Simulation summary

At the r2SCAN+rVV10 level, monoclinic C8H6Br2Cl2CuN4 (No. 14) shows a vibrational entropy S_vib at T = 50 K of 60 J/(mol K), a vibrational entropy S_vib at T = 100 K of 145 J/(mol K), a vibrational entropy S_vib at T = 200 K of 271 J/(mol K), a vibrational entropy S_vib at T = 298 K of 370 J/(mol K), a vibrational entropy S_vib at T = 600 K of 607 J/(mol K) and a vibrational entropy S_vib at T = 1000 K of 833 J/(mol K). According to DFT (r2SCAN), monoclinic In2Ga4Bi (No. 10) has an energy above the convex hull of 141 meV atom⁻¹, a cohesive energy per atom of 2.52 eV/atom, a DOS at the Fermi level of 0.40 per eV per atom, a bare electronic specific heat coefficient γ of 6.58 mJ/(mol K²), a mass per unit volume of 7.32 g/cm³ and a formation energy with SOC of 0.119 eV/atom. According to PBEsol+DMFT, hexagonal NbSe (No. 187) has a γ_el of 4.268 mJ/(mol K²). According to DFT (r2SCAN), Na3CrTi2S6 (C2/m) has an energy above the convex hull of 15 meV atom⁻¹, a cohesive energy per atom of 4.29 eV/atom, a DOS at the Fermi level of 0.31 per eV per atom, a bare electronic specific heat coefficient γ of 8.6 mJ/(mol K²) and a mass per unit volume of 3.12 g/cm³. According to DFT (r2SCAN), durangite (NaAl(AsO4)F) has a C_V,m at 50 K of 15.2 J/(mol K), a C_V,m at 100 K of 52.8 J/(mol K), a C_V,m at 200 K of 111.2 J/(mol K), a C_V,m at 298 K of 143.2 J/(mol K), a C_V,m at 600 K of 180.0 J/(mol K) and a C_V,m at 1000 K of 192.0 J/(mol K). At the DFT (r2SCAN) level, monoclinic La2NiSiN (No. 11) shows an energy above the convex hull of 92 meV atom⁻¹, a cohesive energy per atom of 5.37 eV/atom, a DOS at the Fermi level of 0.52 per eV per atom, a bare electronic specific heat coefficient γ of 6.10 mJ/(mol K²) and a mass per unit volume of 6.10 g/cm³. At the DFT (r2SCAN) level, LaZrNi2Ge2 (P-3m1) shows an energy above the convex hull of 1 meV atom⁻¹, a cohesive energy per atom of 5.26 eV/atom, a DOS at the Fermi level of 0.52 per eV per atom, a bare electronic specific heat coefficient γ of 7.32 mJ/(mol K²) and a mass per unit volume of 7.42 g/cm³. At the PET-MAD, harmonic, on a structure that the potential relaxed and DFT didn't level, orthorhombic AlO(NO3) (No. 29) shows an upper edge divided by lower edge of the lowest-frequency gap in the phonon spectrum computed with a machine-learning force field (1 without a gap) of 1.09, a zero-point energy from a machine-learned potential of 104.8 meV atom⁻¹ and a MLIP vibrational entropy S_vib at 298 K of 93.6 J/(mol K). According to DFT (r2SCAN), tetragonal YbBi2O4Cl (No. 123) has a vibrational entropy S_vib at T = 50 K of 24.0 J/(mol K), a vibrational entropy S_vib at T = 100 K of 72.0 J/(mol K), a vibrational entropy S_vib at T = 200 K of 155.2 J/(mol K), a vibrational entropy S_vib at T = 298 K of 218.4 J/(mol K), a vibrational entropy S_vib at T = 600 K of 345.6 J/(mol K) and a vibrational entropy S_vib at T = 1000 K of 444.8 J/(mol K). At the PBEsol+DMFT level, tetragonal Zr4RuN4 (No. 87) shows a γ_el of 11.817 mJ/(mol K²). According to DFT (r2SCAN), orthorhombic ErNiSn (No. 62) (remark: 4f levels left out) has an energy above the convex hull of 0.0 meV atom⁻¹, a DOS at the Fermi level of 0.50 per eV per atom, a bare electronic specific heat coefficient γ of 3.54 mJ/(mol K²), a mass per unit volume of 9.70 g/cm³ and a formation energy with SOC of -0.709 eV/atom. According to PET-OMAD-S (machine-learned potential), PbSi7 (R3) has a lowest optical-branch frequency at the BZ center (negative for an imaginary mode) of 66.44 cm^-1, an average linear thermal expansion coefficient at 300 K of 6.155 ppm/K, a Grüneisen constant γ at 300 K of 0.664, a constant-pressure heat capacity at 300 K of 172.48 J/(mol K) and a standard entropy at 298.15 K of 214.56 J/(mol K). According to harmonic phonons (r2SCAN+U, with PBEsol+U's Born charges), CuV2O6 (P-1) has a r2SCAN+U ZPE of 75.8 meV atom⁻¹, a phonon entropy at 298 K calculated with r²SCAN+U of 168.3 J/(mol K) and a phonon heat capacity at 298 K in the harmonic approximation (r2SCAN+U) of 162.0 J/(mol K). Measurements on it find a heat capacity of 175.1 J/(mol K) (powder, 320 K, DSC). According to DFT (r2SCAN), Zn7Ga2 (P-31m) has an energy above the convex hull of 57 meV atom⁻¹, a cohesive energy per atom of 1.72 eV/atom, a DOS at the Fermi level of 0.26 per eV per atom, a bare electronic specific heat coefficient γ of 5.58 mJ/(mol K²) and a mass per unit volume of 7.31 g/cm³. At the r2SCAN+rVV10 level, amorphous Sb17Te51Se32 (remark: a learned potential made the glass) shows a vibrational entropy at 300 K of 5.88 k_B per atom and a zero-point energy per atom of 18.5 meV atom⁻¹. At the a learned potential, harmonic, at constant volume, without any electrons' part, on a structure that the potential relaxed and DFT didn't level, Na2BaSiO4 (I-42m) shows a harmonic vibrational heat capacity at T = 298 K using a machine-learning force field (MLFF) of 151.2 J/(mol K). According to DFT (r2SCAN), SrIrIn2 (Cmcm) has a gravimetric heat capacity (T = 300 K) of 0.197 J/g·K and an electronic heat capacity of 1.6 J/(mol K). According to DFT (r2SCAN), orthorhombic ZrMo3B2C2 (No. 38) has an energy above the convex hull of 63 meV atom⁻¹, a cohesive energy per atom of 6.77 eV/atom, a DOS at the Fermi level of 0.32 per eV per atom, a bare electronic specific heat coefficient γ of 5.92 mJ/(mol K²) and a mass per unit volume of 8.02 g/cm³. At the r2SCAN+rVV10 level, melt-quenched amorphous HfYOxNy (Hf:Y = 78:22, O:N = 67:33) (remark: a learned potential made the glass) shows a vibrational entropy at 300 K of 2.53 k_B per atom and a zero-point energy per atom of 65.7 meV atom⁻¹. According to r2SCAN+U, CoFeF4 (P21/c) has a C_V,m at 50 K of 21.6 J/(mol K), a C_V,m at 100 K of 61.8 J/(mol K), a C_V,m at 200 K of 109.8 J/(mol K), a C_V,m at 298 K of 128.4 J/(mol K), a C_V,m at 600 K of 144.0 J/(mol K) and a C_V,m at 1000 K of 147.6 J/(mol K). At the PET-OMAD-S (machine-learned potential) level, MoP (Pnma) shows a lowest optical-branch frequency at the BZ center (negative for an imaginary mode) of 175.8 cm^-1, an average linear thermal expansion coefficient at 300 K of 6.193 ppm/K, a Grüneisen constant γ at 300 K of 1.446, a constant-pressure heat capacity at 300 K of 43.52 J/(mol K) and a standard entropy at 298.15 K of 44.86 J/(mol K). At the r2SCAN+U level, monoclinic Sr2MnSn2O8 (No. 12) shows a vibrational entropy S_vib at T = 50 K of 17 J/(mol K), a vibrational entropy S_vib at T = 100 K of 62 J/(mol K), a vibrational entropy S_vib at T = 200 K of 164 J/(mol K), a vibrational entropy S_vib at T = 298 K of 254 J/(mol K), a vibrational entropy S_vib at T = 600 K of 450 J/(mol K) and a vibrational entropy S_vib at T = 1000 K of 608 J/(mol K). At the PET-MAD, harmonic, on a structure that the potential relaxed and DFT didn't level, HfNiAs2 (P63/mmc) shows an upper edge divided by lower edge of the lowest-frequency gap in the phonon spectrum computed with a machine-learning force field (1 without a gap) of 1.04, a zero-point energy from a machine-learned potential of 30.4 meV atom⁻¹ and a MLIP vibrational entropy S_vib at 298 K of 134.0 J/(mol K). According to DFT (r2SCAN), Ca2MgAu6 (P-3m1) has an energy above the convex hull of 69 meV atom⁻¹, a cohesive energy per atom of 3.54 eV/atom, a DOS at the Fermi level of 0.31 per eV per atom, a bare electronic specific heat coefficient γ of 6.48 mJ/(mol K²), a mass per unit volume of 11.45 g/cm³ and a formation energy with SOC of -0.609 eV/atom. At the DFT (r2SCAN) level, Y2Rh6Si (Fm-3m) shows an energy above the convex hull of 2 meV atom⁻¹, a cohesive energy per atom of 5.85 eV/atom, a DOS at the Fermi level of 0.80 per eV per atom, a bare electronic specific heat coefficient γ of 17.01 mJ/(mol K²) and a mass per unit volume of 9.26 g/cm³. At the r2SCAN+rVV10 level, monoclinic Sr3Pa2PuAs6 (No. 12) shows an energy above the convex hull of 11 meV atom⁻¹, a cohesive energy per atom of 4.87 eV/atom, a DOS at the Fermi level of 0.59 per eV per atom, a bare electronic specific heat coefficient γ of 16.7 mJ/(mol K²), a mass per unit volume of 7.06 g/cm³ and a formation energy with SOC of -1.412 eV/atom. According to PBEsol+DMFT, rhombohedral Ti3ZnN (No. 166) has a γ_el of 10.375 mJ/(mol K²). At the DFT (r2SCAN) level, monoclinic V2RhPd8 (No. 12) shows an energy above the convex hull of 81 meV atom⁻¹, a cohesive energy per atom of 4.50 eV/atom, a DOS at the Fermi level of 0.77 per eV per atom, a bare electronic specific heat coefficient γ of 19.9 mJ/(mol K²) and a mass per unit volume of 10.95 g/cm³. At the PBEsol+DMFT level, ZrTiIr (Imma) shows a γ_el of 6.120 mJ/(mol K²). At the DFT (PBEsol) level, hexagonal TiNbC2 (No. 187) shows a standard entropy at 298.15 K of 59.44 J/(mol K). According to DFT (r2SCAN), orthorhombic CuAgIn2 (No. 38) has an energy above the convex hull of 101 meV atom⁻¹, a cohesive energy per atom of 2.86 eV/atom, a DOS at the Fermi level of 0.30 per eV per atom, a bare electronic specific heat coefficient γ of 2.84 mJ/(mol K²) and a mass per unit volume of 8.63 g/cm³. At the r2SCAN+rVV10 level, AgSbP2S6 (P-1) shows a vibrational entropy S_vib at T = 50 K of 47 J/(mol K), a vibrational entropy S_vib at T = 100 K of 115 J/(mol K), a vibrational entropy S_vib at T = 200 K of 226 J/(mol K), a vibrational entropy S_vib at T = 298 K of 307 J/(mol K), a vibrational entropy S_vib at T = 600 K of 468 J/(mol K) and a vibrational entropy S_vib at T = 1000 K of 592 J/(mol K).